Computed values

crystal; space group; case; method; remark; result; measured
strontianite (SrCO3); Pnma, orthorhombic; -; revTPSS, Reuss's bound, as under hydrostatic pressure; -; incompressibility 56 GPa; bulk modulus 58 GPa (strontianite, diamond-anvil direct volume measurement)
O8 Sc1 Ta2 V1; P2, monoclinic; +3% (001) biaxial strain, out-of-plane dimension fixed; DFT (r2SCAN); -; "max. atomic spin moment m_s 1.853 Bohr magnetons; direction-averaged in-plane stress σ_ip (positive for tension) 12.39 GPa"; -
Cu1 F6 Sr1; R-3m, rhombohedral; -; DFT (r2SCAN); -; "imaginary part of the interband dielectric function at 3 eV 2.8; imaginary part of the interband dielectric function at 5 eV 1.9"; -
HgBeS2; I-42d; -; r2SCAN+rVV10, harmonic; -; "frequency of the lowest-lying optic mode at the Brillouin-zone centre (r²SCAN, imaginary taken as negative) 45 cm^-1; highest Γ-point phonon frequency without LO-TO splitting (r2SCAN) 533 cm^-1; ω_min at cell-doubling q-points (r2SCAN, negative if imaginary) 32 cm^-1; r²SCAN minimum phonon frequency (negative if imaginary, otherwise set to 0) 0 cm^-1; max. phonon freq. (r2SCAN) 577 cm^-1; centre of gravity of the r²SCAN vibrational density of states 269 cm^-1"; -
CaAl2I8; C2/m; -; r2SCAN+rVV10; -; calculated band gap 3.29 eV; -
Fe1 Hf1 Si1; Pnma, orthorhombic; neutral Hf vacancy defect (Vac_Hf), Hf-rich chemical potentials; DFT (r2SCAN); -; defect formation energy 4.09 eV; -
Pt6 Sm1 Zr1; P4/mmm, tetragonal; (113) slab; DFT (r2SCAN); -; E_surf 1.91 J m-2; -
Ba1 Mg1 Sr1 Zn1; P4mm, tetragonal; -; DFT (r2SCAN); -; "bare Drude plasma energy 3.51 eV; minimum principal-axis bare plasma energy ħω_p,min 2.69 eV; energy of the lowest-lying plasmon 8.52 eV; −ε_1/ε_2 at 633 nm 0.36; solar-weighted absorptance of an optically thick sample 36 %; luminous transmittance of a 10 nm thick film 36 %"; -
CaZn2P2; P-3m1; at 300 K; DFT (r2SCAN); -; "median mean free path of heat carriers 49 nm; median v_g (heat carriers) 3.1 km s⁻¹; median phonon scattering time for heat-carrying modes 15 ps"; -
Ba1 Ni8 P4; I4/m, tetragonal; -; DFT (r2SCAN); -; incompressibility 154 GPa; -
As1 Bi1 Zr2; R-3m, rhombohedral; -; DFT (r2SCAN); -; density of electronic states at ε_F 0.41 per eV per atom; -
C3H8ON2; Fdd2, orthorhombic; -; r2SCAN+rVV10; -; "C 2p orbital occupancy per atom 2.7; DOS-weighted average of E − E_VBM over occupied C 2p states -5.36 eV; H 1s orbital occupancy per atom 0.7; DOS-weighted average of E − E_VBM over occupied H 1s states -5.96 eV; O 2p orbital occupancy per atom 4.8; DOS-weighted average of E − E_VBM over occupied O 2p states -2.88 eV"; -
Ag3 Pt1 Ti8; P4/mmm, tetragonal; -; DFT (r2SCAN); -; "bandwidth of hyperbolic dispersion 0.00 eV; average interband ε₂ between 800 and 2500 nm 34"; -
ZnTe(100) (F-43m)/BaSiF6(11-20) (R-3m) interface; -; -; r2SCAN+rVV10; -; "work of interfacial separation 0.296 J m-2; shortest interfacial contact distance 2.30 angstrom; interface dipole 0.690 eV"; -
Al1 As1 Ba2 O6; Fm-3m, cubic; -; DFT (r2SCAN); without LO-TO splitting; highest-frequency Γ mode without LO–TO splitting 670 cm^-1; -
Au6 Mg5; Immm, orthorhombic; -; DFT (r2SCAN); -; density of electronic states at ε_F 0.27 per eV per atom; -
KFePd3O8; Cm; -; hybrid DFT (HSE06); -; calculated band gap 1.99 eV; -
Li1 Nb1 O6 Sc2; R3, rhombohedral; -; DFT (PBEsol); doubtful; directionally averaged hole effective mass (harmonic mean) 3.309 m_e; -
Ce1 N2 Sr1; R-3m, rhombohedral; -; DFT (r2SCAN); -; "electric field gradient (EFG) V_zz at strontium nuclei -6.22 ×10²¹ V/m²; Sr quadrupolar asymmetry parameter η_Q 0.00; size of the Sr NMR quadrupolar coupling C_Q 45.8 MHz; highest Sr NQR frequency 7.64 MHz; electric field gradient (EFG) V_zz at cerium nuclei 17.2 ×10²¹ V/m²; Ce quadrupolar asymmetry parameter η_Q 0.00"; -
Ag2InSnTe4; I-42m; -; r2SCAN+rVV10; -; "L* 59; a* value -1; b* coordinate in CIELAB colour space -3; C*_ab 3"; -
Ga1 Sc2 Zn3; Pmm2, orthorhombic; -; DFT (r2SCAN); metallic, and in good metals electrons carry most of the heat; "ratio of bulk to shear moduli (K/G) 1.37; P-wave velocity V_P 5.52 km s⁻¹; transverse acoustic velocity 3.35 km s⁻¹; average speed of sound 3.70 km s⁻¹; Debye temperature (Θ_D) 427 K; glass limit of κ_lat 1.0 W m-1 K-1"; -
Ca2 Ir2 Ni1; Immm, orthorhombic; -; DFT (r2SCAN); -; "real dielectric function ε_1(633 nm) -1.6; dielectric loss factor ε″ at 633 nm wavelength 12"; -
Ge8 Hf1 Ti2 Zr1; Pmm2, orthorhombic; 2:2 superlattice; rMS-RPBEl; doubtful: it includes the strain energy of another functional's geometry; E_form -0.53 eV atom⁻¹; -
C1 F5 N1 S2; P-1, triclinic; 1 GPa; HSE06+D3(BJ); -; volume per atom 14.2 Å^3/atom; C1 F5 N1 S2 (P-1) at ambient pressure: volume 15.72 Å³/atom (diffraction)
PbYInCl6; P-31c; -; hybrid DFT (HSE06); -; calculated band gap 4.32 eV; -
Ba1 Ge1 O8 V2; P-3, trigonal; -; DFT (r2SCAN); -; "m* of holes parallel to the (001) plane 3.5 m_e; hole effective mass along c 2.6 m_e"; -
Mg2Ge(110) (Fm-3m) covered by ZrS3(001) (P2_1/m); -; -; r2SCAN+rVV10 with HSE06 band edges; -; "VBO (ZrS3 − Mg2Ge) -1.22 eV; CBO (ZrS3 − Mg2Ge) 0.329 eV"; -
Gd6RuCl10; P-1; -; r2SCAN+rVV10; -; "electric field gradient (EFG) V_zz at ruthenium nuclei -19.8 ×10²¹ V/m²; Ru quadrupolar asymmetry parameter η_Q 0.18; size of the Ru NMR quadrupolar coupling C_Q 220 MHz; highest Ru NQR frequency 65.6 MHz"; -
Mo1 Zr3; Cmmm, orthorhombic; same cell size and shape as Ta3Mo; hybrid DFT (HSE06); -; mean density of states in a window of roughly ±0.2 eV centred on E_F 0.765 states/eV per atom; -
Ba1 N1 O2 Ta1; P4/mmm, tetragonal; -; DFT (r2SCAN); -; "size of the Ta NMR quadrupolar coupling C_Q 3480 MHz; highest Ta NQR frequency 746 MHz; electric field gradient (EFG) V_zz at oxygen nuclei -3.68 ×10²¹ V/m²; O quadrupolar asymmetry parameter η_Q 0.71; size of the O NMR quadrupolar coupling C_Q 2.28 MHz; highest O NQR frequency 0.632 MHz"; -
γ-Ag2WO4; Fd-3m, cubic; -; DFT (r2SCAN); -; calculated band gap 2.11 eV; band gap 3.21 eV (powder, diffuse reflectance)
As2 Ba1 P1; C2/m, monoclinic; -; r2SCAN+rVV10 shifted to the HSE06 gap; -; "refractive index n for 589 nm light polarised nearly normal to the b–c plane 3.39; RI at 589 nm (9° from the c axis) 3.77; n (E ∥ b, λ = 589 nm) 3.82"; -